Simulation summary

[DFT-LDA] Cs2CdS2 in Ibam, Cl substituting for S, 1 in 12 (remark: doubtful: the moment doesn't fit the electron count, so bands are partly filled on this k-mesh): net magnetic moment of the simulation cell (spin only) = 0.889 Bohr magnetons, maximum site-projected spin moment = 0.230 Bohr magnetons
[r2SCAN+rVV10] tetragonal elemental fluorine (F) in I4/m: atomic volume = 14.8 Å^3/atom
[r2SCAN meta-GGA] tetragonal IrFe2W in P4/mmm: spectral width of the indefinite-permittivity range = 0.00 eV, average interband dielectric loss factor ε″ over the 800–2500 nm band = 47
[AFQMC] magnesium monoxide (MgO): atomic volume = 9.3 Å^3/atom; vs measured: volume = 9.34 Å³/atom (296 K, diffraction)
[r2SCAN + spin-orbit coupling] monoclinic Y2CaSi2S8 in Cc: valence-band spin-splitting energy = 20 meV, CB spin splitting = 1 meV
[r2SCAN meta-GGA] rhombohedral NiCdC2O6 in R-3, +2% biaxial (0001) strain at constant perpendicular cell length: calculated band gap = 2.92 eV
[r2SCAN meta-GGA] Y5MnSi3 in Pbcm: maximum local magnetic moment = 3.92 Bohr magnetons, spontaneous magnetization = 0.14 T, abs((N_↑ − N_↓)/(N_↑ + N_↓)) at EF = 38 %, energy gain of the FM state over the most stable alternative spin configuration = 7 meV per magnetic atom
[r2SCAN meta-GGA] hexagonal lanthanum indium oxide (LaInO3) in P6_3cm: root-mean-square displacement of La along one axis at 0 K = 0.033 angstrom, root-mean-square displacement of In along one axis at 0 K = 0.034 angstrom, root-mean-square displacement of O along one axis at 0 K = 0.057 angstrom
[r2SCAN meta-GGA] cubic CdCuPdLu in F-43m: plasma frequency = 6.65 eV, vF,rms = 7.95 ×10⁵ m/s, electrical resistivity times electron MFP = 9.20 ×10⁻¹⁶ Ω m²
[r2SCAN+U] orthorhombic TiAlFeO5 in Cmc2_1, T = 300 K: ω at 50% κph accumulation (100 nm grains) = 110 cm⁻¹, ω at 90% κph accumulation (100 nm grains) = 291 cm⁻¹
[r2SCAN+U] orthorhombic VCsOF3 in Pbam, T = 300 K: third- to second-order force ratio F3/F2 in percent at classical thermal displacements = 19
[HSE06 hybrid DFT] aluminium (Al): K0 = 84 GPa; vs measured: bulk modulus = 72 GPa (fcc, isothermal)
[r2SCAN+rVV10] monoclinic CuLaCsCl5 in C2/c: La quadrupolar coupling magnitude = 27.6 MHz, position of the highest-frequency peak in the lanthanum NQR spectrum = 5.77 MHz, zz component of the Cu electric-field-gradient tensor in its principal axis system = -1.18 ×10²¹ V/m², ηQ(Cu) = 0.00, Cu quadrupolar coupling magnitude = 6.28 MHz, position of the highest-frequency peak in the copper NQR spectrum = 3.14 MHz
[HSE06 hybrid DFT] triclinic In2ZnSeS3 in P1: calculated minimum direct band gap = 2.37 eV, calculated band-gap energy (incl. SOC) = 2.34 eV
[r2SCAN meta-GGA] monoclinic Pt3Pd2Nb in P2_1/m: ΔEf = -0.49 eV/atom
[HSE06 hybrid DFT] monoclinic LuSrLiS3 in C2/m: calculated band gap = 2.65 eV